First-principles data

Calculations on CsH (I4/m) with HSE06 yield a calculated min. direct gap of 3.42 eV. When CsH (Fm-3m) is measured, the band gap is 4.4 eV (at zero pressure). With PBEsol, we obtain for zinc blende beryllium selenide an effective mass of electrons of 0.34 m_0. With PBEsol, we obtain for zinc-blende InP (F-43m) (+1% uniaxial strain along [111]) a unit-cell parameter a of 5.884 Å, a crystal density of 4.753 g cm⁻³, a nearest-neighbor distance averaged over all atoms of 2.546 Å, a minimum distance from P to its nearest neighbors of 2.546 Å, a longest P bond length in the first coordination shell of 2.555 Å and an avg. transverse strain ε_T of -0.230 %. In experiments on unstrained InP (sphalerite, F-43m), a = 5.869 Å (291.15 K). In experiments on unstrained InP (zincblende, F-43m), the density is 4.8 g/cm³. With r2SCAN, we obtain for hexagonal Ca7Al5Si5H3 (P-6m2) a crystal density of 2.22 g cm⁻³, a cohesive energy (E_coh) of 3.59 eV atom⁻¹ and a DOS at the Fermi level of 0.338 per eV per atom. Calculations on monoclinic LuCO3(OH) (C2/m) with r2SCAN+D4 yield an E_f of -2.18 eV atom⁻¹. With RPBE+D3, we obtain for w-BN (P63mc) a calculated lowest direct bandgap of 8.402 eV. Measurements on BN (hexagonal (layered), P63/mmc) find a smallest direct gap of 6.42 eV (film, 300 K, photocurrent excitation spectroscopy). With r2SCAN, we obtain for tetragonal Ba2IBrF2 (P4mm) a net spin moment of 0.00 μ_B/atom. With PET-MAD-S 1.6 (machine-learned potential), we obtain for trigonal HfMoSi (P3m1) an E_f of -0.09 eV atom⁻¹. Calculations on orthorhombic Cu3VTe2S2 (Cmm2) with r2SCAN yield a static dielectric constant ε_0 of 9.2. With PBEsol, we obtain for rhombohedral NaTiO2 (R-3m) (on the lattice of NaScO2) a nearest-neighbor distance averaged over all atoms of 2.193 Å and an average Ti-site bond length (6 nearest neighbors) of 2.107 Å. With PBE, we obtain for tetragonal BaSiOS2 (I-42m) a crystal density of 3.15 g cm⁻³, an E_hull (compound itself excluded from the hull) of 127 meV atom⁻¹ and a cohesive energy (E_coh) of 5.01 eV atom⁻¹. With PBE, we obtain for tetragonal Cs3ZnBr5 (I4/mcm) a V/N of 42.0 Å3/atom. With r2SCAN, we obtain for tetragonal osmium diselenide (OsSe2) (P42/mnm) a DOS within ~0.2 eV of E_F of 0.313 states/eV per atom. Calculations on monoclinic Ge2SeS (P21/m) with r2SCAN yield a high-frequency dielectric constant ε_∞ (r2SCAN) of 11.82. With PBEsol+U, we obtain for tetragonal Rb3TaO8 (I-42m) (remark: doubtful) a direction-averaged hole mass m_h (harmonic mean) of 3.917 m_0. Calculations on TaO(PO4) (Ama2) with r2SCAN yield a maximum thickness-extensional electromechanical coupling k_t² of 41.7 %, a highest longitudinal piezoelectric charge constant of 26.5 pC/N, an e_33,max of 4.47 C m⁻², a highest e31,f of a substrate-clamped film of 2.31 C m⁻², a highest longitudinal piezoelectric g constant of 103.1 mV m/N and a maximum energy harvesting figure of merit e31,f²/ε of 22.9 GPa. Calculations on tetragonal barium trisulfide (BaS3) (P-421m) with HSE06 yield a calculated band gap E_g of 2.48 eV. In the lab, BaS3 (P-421m) shows a band gap of 2.51 eV (nanostructure, diffuse reflectance). With r2SCAN, we obtain for monoclinic NaH2S(SeH) (Cc) (remark: without LO-TO splitting) an ω_max(Γ) of 2552 1/cm. Calculations on CuFeS2 (I-42d) with r2SCAN+rVV10 yield a m_h* along the heaviest direction of 2.46 m_0, a splitting between the top two valence bands at the VBM of 0.07 eV, a smallest splitting between the lowest and next conduction bands near the conduction band minimum of 0.14 eV and a minimum energy spacing between the highest and second-highest valence bands near the band edge of 0.01 eV. Calculations on rhombohedral KCu3Cd(CN)6 (R3) with r2SCAN yield a net spin moment of 0.00 μ_B/atom. With PBEsol, we obtain for cubic elemental lithium (Li) (Im-3m) (at 2 GPa) a unit-cell parameter a of 3.299 Å, a crystal density of 0.642 g cm⁻³, a nearest-neighbor distance averaged over all atoms of 2.857 Å, a minimum distance from Li to its nearest neighbors of 2.857 Å, a longest Li bond length in the first coordination shell of 2.857 Å and a dilatation ΔV/V of -11.29 %. Experiment gives Li (Im-3m) at ambient pressure a density of 0.534 g/cm³ (specific gravity). Experiment gives Li (bcc, Im-3m) at ambient pressure a = 3.5 Å (298 K). Calculations on NaTlTaF7 (Cmcm) with r2SCAN yield a crystal density of 5.81 g cm⁻³, an E_hull (compound itself excluded from the hull) of -12 meV atom⁻¹ and a cohesive energy (E_coh) of 4.92 eV atom⁻¹. With r2SCAN, we obtain for tetragonal KBaBi (P4/nmm) a crystal density of 4.12 g cm⁻³, an E_hull (compound itself excluded from the hull) of 124 meV atom⁻¹ and a cohesive energy (E_coh) of 2.53 eV atom⁻¹. With r2SCAN+rVV10, we obtain for rhombohedral NiFeGa2S5 (R3m) a largest atomic magnetic moment of 3.29 μ_B, a saturation magnetization of 0.00 T and an energy by which FM order is favored over the best competing order of -165.6 meV per magnetic atom. With PBE+D3(BJ), we obtain for an isolated sheet of VAsBr (two layers, parallel, As over Br) a DOS within ~0.2 eV of E_F of 0.625 states/eV per atom, a spin polarization around the Fermi energy of -23.77 %, a maximum site-projected spin moment of 0.779 μ_B and a bilayer E_bind per unit area of 0.395 J/m^2. Calculations on YI3 (R-3) with HSE06+D3 yield a calculated band gap E_g of 3.47 eV. Calculations on LiSbO3 (R3c) with r2SCAN yield a net spin moment of 0.00 μ_B/atom. Calculations on tetragonal Mg3Pd3SnSb2 (I-4m2) with PBEsol yield a crystal density of 6.78 g cm⁻³ and a DOS at the Fermi level of 0.41 per eV per atom. With r2SCAN+U, we obtain for orthorhombic Ag3Ni2F7 (Imm2) a V/N of 12.7 Å3/atom. Calculations on LaLu3O6 (Pmc21) with PBE yield a net spin moment of 0.00 μ_B/atom. With r2SCAN, we obtain for tetragonal BaAl4 (I4/mmm) a solar absorptance of a flat surface of 40 %, a plasmonic quality factor −ε_1/ε_2 at 532 nm of 0.09, an optical reflectivity at a wavelength of 532 nm of 62 %, a T_vis (daylight, 10 nm thick film) of 13 % and a ΔR between polarizations at 532 nm of 4 points. With HSE06@PBE, we obtain for Ga3AlB2N6 (Cm) (at 2.5 GPa) a calculated lowest direct bandgap of 2.943 eV.